tetragonal CoMg$_{14}$MnO$_{16}$ [P4/mmm, no. 123] was studied in r2SCAN+U shifted to the HSE06 gap, where its direct absorption edge (α = 1 μm⁻¹) equals 5.15 eV, its theoretical excess of the optical onset over the energy gap equals 1.55 eV, its direct absorption edge (α = 10 μm⁻¹) equals 6.37 eV, its direct absorption coefficient at 589 nm equals 0.00 per μm and its ideal PCE at 0.5 μm absorber thickness (direct transitions only) equals 0.1 %.
orthorhombic Al$_{2}$FePa [Cmcm, no. 63] was studied in r2SCAN, quasi-harmonic to first order, where its mean linear thermal expansion coefficient at 300 K from r2SCAN equals 9.09 ×10⁻⁶ K⁻¹, its mean α$_{L}$ (r²SCAN, 300–1000 K) equals 9.8 ×10⁻⁶ K⁻¹, its average Grüneisen parameter at 300 K (r2SCAN) equals 1.33 and its thermal pressure coefficient αK_T at 300 K calculated with r²SCAN equals 2.97 MPa/K.
Sc$_\text{Zn}$ in ilmenite-type zinc metastannate [R-3, no. 148] (1 out of 8) was studied in HLE16, where its theoretical widest gap in the density of states around E$_{F}$ equals 2.690 eV and its theoretical gap between the highest occupied and lowest unoccupied levels equals 0.000 eV. When undoped ZnSnO3 (R-3) is measured, the optical gap is 3.7 eV (at an unstated temperature, by optical absorption).
monoclinic Br$_{2}$ISc$_{2}$ [C2/m, no. 12] was studied in r2SCAN+rVV10, where its average partial charge on scandium by Bader partitioning equals 1.07 e, its average partial charge on iodine by Bader partitioning equals -0.67 e and its average partial charge on bromine by Bader partitioning equals -0.73 e.